Simulation summary

## orthorhombic MgGeN2 (Pna21)
evGW0 from r²SCAN results
minimum direct band gap (evGW0): 4.79 eV
expt.: MgGeN2 (Pna21): band gap = 4.28 eV (film, optical transmittance)

## zinc-blende BeS
evGW0 from r²SCAN results
minimum direct band gap (evGW0): 7.86 eV

## GeSb2Se4 (R-3m)
evGW0 from r²SCAN results
minimum direct band gap (evGW0): 0.51 eV